We ran DFT-r2SCAN on PdLa2Si3 (Fmmm, no. 69) and found that its bulk elastic modulus is 96 GPa.
We ran DFT-r2SCAN on NbTa14Hf (Cmmm, no. 65) and found that its bulk elastic modulus is 193 GPa.
We ran DFT-r2SCAN on Ga2NiLa6 (P-62m, no. 189) and found that its bulk elastic modulus is 41 GPa.
We ran DFT-r2SCAN on In2Au3Pd3 (Pmmm, no. 47) and found that its bulk elastic modulus is 148 GPa.
When Zr3N (Pnma) is calculated with DFT-r2SCAN, the bulk elastic modulus is 139 GPa.
When Ga4InPd3Ba2 (P-4m2, no. 115) is calculated with DFT-r2SCAN, the bulk elastic modulus is 69 GPa.
When NdKSiS4 (P21, no. 4) is calculated with r2SCAN+rVV10, the bulk elastic modulus is 28 GPa.
We ran r2SCAN+U on CaCr2O4 (Pnma) and found that its bulk elastic modulus is 194 GPa. Experiment gives it a bulk modulus of 183 GPa (295 K, synchrotron X-ray diffraction to 16.2 GPa).
When CuPt2Fe (Pmmm, no. 47) is calculated with DFT-r2SCAN, the bulk elastic modulus is 219 GPa.
We ran r2SCAN+U on CaCrB3O7 (Cmme) and found that its bulk elastic modulus is 194 GPa.
We ran DFT-r2SCAN on GaIrZr2 (P21/m, no. 11) and found that its bulk elastic modulus is 142 GPa.
We ran SevenNet-0 (machine-learned potential) on InNb2 (I4/mmm, no. 139) and found that its bulk elastic modulus is 123 GPa.
When NiCsO2 (Cmce, no. 64) is calculated with r2SCAN+U, the bulk elastic modulus is 41 GPa.
We ran DFT-r2SCAN on W6HgO18 (P6, no. 168) and found that its bulk elastic modulus is 135 GPa.
When CuSrN (C2/c, no. 15) is calculated with DFT-r2SCAN, the bulk elastic modulus is 68 GPa.
We ran DFT-r2SCAN on CuAg3 (P4/nmm) and found that its bulk elastic modulus is 113 GPa.
When Ga2Ni3Sc (P63/mmc, no. 194) is calculated with DFT-PBEsol, the bulk elastic modulus is 150 GPa.
We ran r2SCAN+rVV10 on La3Pd3Bi4 (I-43d) and found that its bulk elastic modulus is 76 GPa.
We ran DFT-r2SCAN on Lu3GeSe2 (Immm, no. 71) and found that its bulk elastic modulus is 81 GPa.
When Hf2Co12P7 (P-6) is calculated with DFT-r2SCAN, the bulk elastic modulus is 236 GPa.
We ran DFT-r2SCAN on Cu3Pt4B3 (I-43d, no. 220) and found that its bulk elastic modulus is 223 GPa.
We ran DFT-r2SCAN on Sc2Y3S7 (C2/m, no. 12) and found that its bulk elastic modulus is 86 GPa.
When SnLaO (P4/nmm, no. 129) is calculated with DFT-r2SCAN, the bulk elastic modulus is 67 GPa.
When In3Te2Se (I4/mmm, no. 139) is calculated with r2SCAN+rVV10, the bulk elastic modulus is 51 GPa.